Values from experiment

formula	unit cell volume (experimental) [Å³]
Ir3Si (SeTl type, I4/mcm, Z = 4)	216.4
CsCdInTe3 (C2/c, Z = 16, 293 K, diffraction)	3799
ZrCo2 (Fd-3m, Z = 8, polycrystal, X-ray diffraction at room temperature)	337.2
Ba2FeSi2O7 (P-421m, 24 atoms per cell, 1.7 K, neutron powder diffraction)	369.2
Cu3Se2Cl2O6 (P-1, 26 atoms per cell, diffraction)	403.1
Sb2Te3 (R-3m, hexagonal axes, Z = 3)	479.6
Mn5Si3 (P63/mcm, Z = 2, diffraction)	197.9
Cd (P63/mmc, 2 atoms per cell, diffraction)	43.17
TlBa2CaCu2O7 (tetragonal Tl-1212, P4/mmm, 13 atoms per cell)	188.8
Gd3Fe5O12 (Ia-3d, Z = 8, 296 K)	1940
C10H5F4O2 (P-1, Z = 2, 203 K, diffraction)	472.3
TePb (Fm-3m, Z = 4, 298 K, diffraction)	268.8
VCrMoO7 (P-1, 20 atoms per cell, 293 K, diffraction)	278.6
GaP (cubic, F-43m, Z = 4, 298 K)	161.9
YB2 (P6/mmm, 3 atoms per cell, polycrystal, X-ray diffraction)	36.32
LaPt2 (Fd-3m, 24 atoms per cell, diffraction)	469.8